Cd4I5Cl in P3m1; r²SCAN+rVV10; volume 34.4 Å³ per atom
Ca2Rh6B3 in P-6m2; r2SCAN meta-GGA; volume 13.8 Å³ per atom
Zr3Sn in Pm-3m; r2SCAN meta-GGA; volume 22.3 Å³ per atom [experiment: Zr3Sn (Pm-3n): volume 22.31 Å³/atom (diffraction)]
UTiPN in P4/nmm; r²SCAN+rVV10; volume 15.9 Å³ per atom
HgTe in F-43m; Stillinger-Weber (force field); volume 33.7 Å³ per atom [experiment: volume 33.70 Å³/atom (diffraction)]
MnB in Cmcm; r2SCAN meta-GGA; volume 8.3 Å³ per atom [experiment: MnB (Pnma): volume 8.58 Å³/atom (diffraction)]
LaNi4Sn2 in I4/mcm; GGA-PBE; volume 17.2 Å³ per atom
cubic ZnSe, -1.6% [001] uniaxial strain; GGA-PBE; volume 24.1 Å³ per atom [experiment: unstrained ZnSe (F-43m): volume 22.76 Å³/atom (diffraction)]
NaIr2Si2 in I4/mmm; GGA-PBEsol; volume 16.1 Å³ per atom
KTaS3 in P63mc; r2SCAN meta-GGA; volume 25.7 Å³ per atom
NaLi7Se4 in P-43m; DFT-LDA; volume 17.8 Å³ per atom
B1 CaTe; PET-OMAD-S (machine-learned potential); volume 31.1 Å³ per atom [experiment: volume 31.93 Å³/atom (diffraction)]
Tl2Cd2Te3 in Imm2; r2SCAN meta-GGA; volume 33.9 Å³ per atom
Cs2HfO3 in C2/m; r²SCAN+rVV10; volume 18.6 Å³ per atom
body-centered cubic Mo; MS2; volume 15.5 Å³ per atom [experiment: volume 15.58 Å³/atom (diffraction)]
C15 SrIr2; DFT-LDA; volume 18.2 Å³ per atom
Li2RhF7 in C2/c; r2SCAN meta-GGA; volume 13.1 Å³ per atom
B1 ZnO; r2SCAN meta-GGA; volume 9.7 Å³ per atom [experiment: ZnO (P63mc): volume 11.90 Å³/atom (298 K, diffraction)]
YB6 in Pm-3m, P = 10 GPa; PET-OMAD-S (machine-learned potential); volume 9.1 Å³ per atom
NaRhAs in P4/nmm; r2SCAN meta-GGA; volume 18.9 Å³ per atom
V2O5 in Cm, non-spin-polarized; r2SCAN meta-GGA; volume 14.2 Å³ per atom [experiment: V2O5 (Pmmn): volume 12.91 Å³/atom (diffraction)]
Ni3TeO6 in R3; r²SCAN+U; volume 10.4 Å³ per atom [experiment: volume 10.34 Å³/atom (diffraction)]
UHfN2 in R-3m; r2SCAN meta-GGA; volume 13.1 Å³ per atom
Ca2Au3Zn14 in R-3m; r2SCAN meta-GGA; volume 16.6 Å³ per atom
Na2Li(SH)3 in Cm; r²SCAN+rVV10; volume 16.5 Å³ per atom
Ba3Fe2PoO5 in P4/mmm; r2SCAN meta-GGA; volume 18.3 Å³ per atom
BePO3F in P3m1; r2SCAN meta-GGA; volume 16.8 Å³ per atom
Zn2STe in R3m, -1.5% uniaxial strain along [0001]; PBE+U; volume 24.2 Å³ per atom
CdZnSi2As4 in I-42m; r²SCAN+rVV10; volume 22.4 Å³ per atom
Ga in Cmce, at 5 GPa; MACE-MPA-0 (machine-learned potential); volume 18.6 Å³ per atom [experiment: Ga (Cmce) at ambient pressure: volume 19.47 Å³/atom (diffraction)]
TiRhCuIn in F-43m; r2SCAN meta-GGA; volume 15.3 Å³ per atom
K2CuAs in Cmcm; GGA-PBE; volume 28.8 Å³ per atom